Simulation summary

Crystal	Space group	System	Theory	Theoretical bandgap [eV]	lab value
Pb₂SnI₂Cl₄	R-3m	-	r2SCAN+rVV10	2.78	-
MgPt₃O₆	Cmmm	-	HSE06	1.33	-
Rb3Lu2(AsO4)3	C2/c	-	r2SCAN	4.61	-
LiAg	R-3m	-	LDA	0.00	-
Ta2WC2Te2	P-3m1	-	r2SCAN+rVV10	0.00	-
Li₃Ti₂O₅	C2/m	-	r2SCAN	0.48	-
ordered Sn₀.₅Si₀.₅O₂	Cmmm	-1% biaxial strain in the (001) plane	GW (G0W0@PBEsol)	4.37	-
strontium dichloride	Pnnm	-	HSE06@PBE	6.73	SrCl2 (Fm-3m): band gap 7.5 eV (Cl K and L2)
TlPbLaF6	Imm2	-	r2SCAN	4.51	-
cubic CsPbF3	Pm-3m	-	HSE06	3.71	-
PdAlGe	F-43m	-	r2SCAN	0.00	-
bismuth orthoarsenate	I4₁/a	-	HSE06	4.29	-
NaSeH	R3m	-	HSE06	3.62	-
KInSn₂	P2₁2₁2₁	-	HSE06	0.60	-
AgGaCl4	P-42c	-	HSE06	4.69	-
ZrSiC2	R3m	on the lattice of TiSiC2	PBE	0.96	-